Simulation summary

Task: estimate the r2SCAN result for Cs3PuF7 [Cm, #8].
Answer: splitting between the top valence band and the next same-spin band 0.10 eV and depth of the opposite-spin valence-band top below the VBM 2.01 eV

Task: estimate the r2SCAN result for alpha-thorium disilicide.
Answer: density of states at the Fermi level 0.68 per eV per atom

Task: estimate the r2SCAN with HSE06 band edges result for antisite tin on the zinc sublattice (SnZn) in BaZn3Sn4O12 [Im-3, #204] (remark: further charges may be stable).
Answer: (+1/+2) thermodynamic transition level above the valence band edge 2.93 eV, (+1/+2) thermodynamic transition level below the conduction band edge 0.03 eV, (0/+1) thermodynamic transition level above the valence band edge 2.95 eV and (0/+1) thermodynamic transition level below the conduction band edge 0.01 eV

Measurements on unstrained La2O3 (P-3m1) find a = 3.93, c = 6.139 Å (powder X-ray diffraction) and a density of 6.51 g/cm³ (theoretical full density).
Q: What does r2SCAN give for A-type lanthanum sesquioxide (-1.5% strain applied along the [1-100] axis)?
A: The unit-cell edge length a is 3.901 Å, the cell parameter along the c axis is 6.152 Å, the density is 6.596 g/cc, the mean distance to the closest neighbouring atom is 2.422 Å, the shortest O–X distance (X in the first shell) is 2.361 Å and the longest O bond length in the first coordination shell is 2.756 Å.

Q: What does r2SCAN give for Zr4VFe5 [P4/mmm, #123]?
A: The density of states at the Fermi level is 0.57 per eV per atom.

Task: estimate the r2SCAN result for TiVCo2 [P4/mmm, #123].
Answer: Ti 3d partial density of states at the Fermi level per eV per Ti atom 0.54, V 3d partial density of states at the Fermi level per eV per V atom 0.90 and Co 3d partial density of states at the Fermi level per eV per Co atom 0.19

Q: What does LDA give for C4SiGe5 [Cm, #8]?
A: The DOS within ~0.2 eV of EF is 0.101 states/eV per atom.

Q: What does r2SCAN with HSE06 band edges give for Li on Zn's site in Zn5TeSe4 [I-4m2] (site 4e at 0 0 0.4, in the growth that favours it most)?
A: The formation energy E_f of the defect with charge 0 for a Fermi level at the top of the valence band is 0.98 eV and the formation energy E_f of the defect with charge -1 for a Fermi level at the top of the valence band is 1.07 eV.

Q: What does r2SCAN give for Sc6Ru5As [Immm, #71]?
A: The bulk modulus is 141 GPa.

Q: What does HSE06 give for In2S5 [C2/c, #15]?
A: The computed energy band gap is 1.92 eV.

Q: What does r2SCAN give for Hf3ZrN [Cm, #8]?
A: The modulus of rigidity is 70.9 GPa, the E is 181 GPa, the Poisson's ratio is 0.28, the density is 11.3 g/cc, the bulk modulus of elasticity is 137 GPa and the Ranganathan–Ostoja-Starzewski anisotropy index is 0.29.

Task: estimate the r2SCAN+rVV10 with HSE06 band edges result for a vacancy on the selenium sublattice (VSe) in WMo3Se2S6 [P-6m2, #187] (under the most favorable growth conditions for the defect).
Answer: formation energy E_f of the defect with charge 0 for a Fermi level at the top of the valence band 1.41 eV and formation energy E_f of the defect with charge -1 for a Fermi level at the top of the valence band 2.67 eV